## trigonal BaSn2 (P-3m1, No. 164)
r2SCAN meta-GGA results
remark: metallic, and in good metals electrons carry most of the heat
bulk/shear modulus ratio: 1.67
speed of longitudinal sound waves: 3.39 km/s
speed of sound (transverse waves): 1.96 km/s
average speed of sound: 2.17 km/s
Debye temperature θD: 196 K
amorphous limit of the lattice thermal conductivity: 0.37 W/mK

## marcasite iron disulfide
r²SCAN shifted to the HSE06 gap results
calculated E_onset − Eg: 0.68 eV
energy at which direct absorption first reaches 10 per micrometre: 3.00 eV
α_dir(589 nm): 0.00 per μm
ideal solar cell efficiency η (thickness L = 0.5 μm, direct absorption): 4.1 %

## Y2ZnO4 (C2/m), interstitial O, in the growth that favours it most
r²SCAN with HSE06 band edges results
formation energy at the VBM for charge state +2: 1.13 eV
formation energy at the VBM for charge state +1: 2.24 eV
formation energy at the VBM for charge state 0: 2.09 eV
formation energy at the VBM for charge state -1: 2.86 eV
formation energy at the VBM for charge state -2: 4.38 eV

## C9H15NO3 (P21)
HSE06 hybrid DFT results
calculated band gap: 5.94 eV

## monoclinic In2BiSbSe4 (P2/m, No. 10), +1.6% biaxial strain in the (001) plane, other dimensions held
DFT (PBEsol) results
remark: without LO-TO splitting
highest Γ-point phonon frequency: 131 cm⁻¹

## I4/mcm CuAl2(101) on P-4m2 AlGaAs2(100) [zincblende (110)]
r²SCAN+rVV10 results
remark: this method failed a lab check: work of separation
separation work: 1.34 J m-2

## α-copper gallium oxide
HSE06 hybrid DFT results
calculated minimum direct band gap: 3.80 eV
ρ: 6.25 g cm⁻³
decomposition energy (negative if stable): -20 meV per atom
observed: density = 6.034 g/cm³ (X-ray); CuGaO2 (Pna21): band gap = 1.47 eV (powder, diffuse reflectance absorption edge)

## hexagonal MnNi5 (P-62m, No. 189)
r2SCAN meta-GGA results
absorptive part of the interband relative permittivity at 0.5 eV: 77
absorptive part of the interband relative permittivity at 0.75 eV: 40
absorptive part of the interband relative permittivity at 1 eV: 41
absorptive part of the interband relative permittivity at 1.25 eV: 36
absorptive part of the interband relative permittivity at 1.5 eV: 31
absorptive part of the interband relative permittivity at 2 eV: 21

## cubic NbFe4Sn (F-43m, No. 216)
r2SCAN meta-GGA results
electronic density of states N(EF) with SO coupling: 0.23 per eV per atom

## tetragonal BaMn2Ge2 (I4/mmm, No. 139), spins alternating (110) planes
vdW-DF2 results
average volume per atom: 24.1 Å³/atom

## monoclinic YClBr2 (C2/m, No. 12), +2.25% biaxial strain in the (001) plane
rVV10 results
lowest ω_opt(Γ) (< 0 if imaginary): 37.75 cm⁻¹

## monoclinic Cu2HgGeSe2S2 (C2, No. 5)
r2SCAN meta-GGA results
bulk modulus: 69 GPa